Computed values

According to HSE, SrThF6 in C2/m has a calculated direct band gap of 9.01 eV. According to GGA-PBEsol, monoclinic LuRuIr2B4 in P21/m has a magnetic moment of 0.00 μB per atom. At the HSE level, tetragonal KLiTe in P4/nmm (under uniaxial strain of +2% in the [001] direction) shows a calculated minimum direct band gap of 3.181 eV. At the r²SCAN level, Sc2IrAl3 in P63/mmc shows a crystal density of 5.90 g cm⁻³, a cohesive energy of 5.19 eV atom⁻¹ and a D(E_F) of 0.39 per eV per atom. According to r²SCAN, tetragonal LiPt2Zn in I4/mmm has a formation energy from the elements of -0.63 eV atom⁻¹. At the r²SCAN level, WC-type niobium mononitride (P = 3 GPa) shows an electronic density of states near the Fermi level (within about 0.2 eV) of 0.085 states/eV per atom. According to GGA-PBEsol, NaH in Fm-3m has a static dielectric constant ε_0 of 9.6. At the GGA-PBE level, rhombohedral HfSnN2 in R3m shows a calculated VBM–CBM gap of 0.67 eV. According to r²SCAN, monoclinic gadolinium cuprate (Gd2CuO4) in P21/c has a calculated VBM–CBM gap of 1.54 eV. In experiments on Gd2CuO4 (I4/mmm), the optical gap is 1.36 eV. At the GGA-PBEsol level, β-LiAl in Fd-3m (+1% uniaxial strain along [110]) shows a crystal density of 1.777 g cm⁻³, a mean NN distance of 2.734 angstrom, a min. Al–1NN distance of 2.735 angstrom, a largest Al–ligand distance in the first coordination shell of 2.747 angstrom and a mean ε_trans of -0.252 %. In the lab, unstrained LiAl (δ, cubic, Fd-3m) shows a density of 1.725 g/cm³. According to r2SCAN+U, MgFe2O4 in Imma has a highest magnetic moment on any atom of 3.94 μ_B, a saturation magnetisation μ_0M_s of 0.00 T and an energy by which FM order is favored over the best competing order of -211 meV per magnetic atom. Experiment gives MgFe2O4 (magnesioferrite, Fd-3m) a saturation magnetisation of 0.138 T. Experiment gives MgFe2O4 (spinel, Fd-3m) an ordered moment of 2.48 μB (for Fe, Fe3+ on octahedral B site, 14 mol% Mg on A sites, neutron diffraction). At the PBEsol+DMFT at 600 K, paramagnetic level, monoclinic ferrous iodide (FeI2) in C2/m (double counting: following, kelvin: 600) shows a DMFT band gap in the paramagnetic phase of 2.8 eV, a max. long-lived local moment m_z (DMFT, PM phase) of 3.9 μ_B and a largest unscreened (instantaneous) local moment along one axis within DMFT of 3.89 μ_B. At the an optimally tuned hybrid (PBE-based, with a spin-orbit correction) level, rhombohedral SrCa(CO3)2 in R-3 shows a calculated lowest direct band gap minus fundamental band gap from the optimally tuned hybrid of 0.18 eV. At the GGA-PBEsol level, half-Heusler MgPdSb shows a formation energy from the elements of -0.63 eV atom⁻¹. According to r²SCAN, orthorhombic ZrNiGe in Pnma has a bulk modulus B of 163 GPa. At the the Bethe-Salpeter equation (on r2SCAN's bands) level, rhombohedral KY(CO3)F2 in R3m (gap: HSE06) shows a S_1 exciton binding energy (BSE) of 2.847 eV, an energy of the first bright exciton relative to the lowest singlet exciton of 1351 meV, an energy spacing from the lowest singlet exciton (S_1) to the first nondark one of 167 meV, a total oscillator strength of the first bright excitonic transition of 4.54 per nm³, an oscillator strength f of the lowest-energy bright exciton, maximized over light polarization of 6.8 per nm³ and an E(S_1) − E(T_1) of 261.9 meV. At the r²SCAN level, kyawthuite (BiSbO4) in C2/c shows a shear modulus μ of 64.3 GPa and a tensile modulus of 159 GPa. According to r2SCAN+rVV10, SrBr2F in I4/mmm has a calculated Kane energy E_P of the lowest direct interband transition of 0.02 eV. According to r²SCAN, monoclinic CuClF in P21 has a volume per atom of 17.1 A^3/atom. At the r²SCAN level, NaCdSb in F-43m shows a magnetic moment of 0.00 μB per atom. At the r²SCAN level, monoclinic Sr2Sb2O2Se3 in C2/m shows a m*_DOS,e of 0.68 m₀, a lightest principal electron mass of 0.16 m₀, a heaviest principal electron mass of 5.41 m₀, a CB to CB+1 separation ΔE at the CBM k-point of 0.78 eV, a valence-band DOS effective mass of 0.53 m₀ and a lowest hole effective mass in any crystal direction of 0.18 m₀. According to HSE, SbO(PO4) in C2/c has a calculated VBM–CBM gap of 4.94 eV. At the DFT-LDA level, zinc blende magnesia shows a calculated VBM–CBM gap of 3.52 eV. In the lab, MgO (Fm-3m) shows a band gap of 7.8 eV. According to GGA-PBEsol, sphalerite zinc telluride (+3% equibiaxial strain in (001), other strain components zero) has a calculated VBM–CBM gap of 0.92 eV. Measurements on unstrained ZnTe (zincblende, F-43m) find a band gap of 2.3 eV.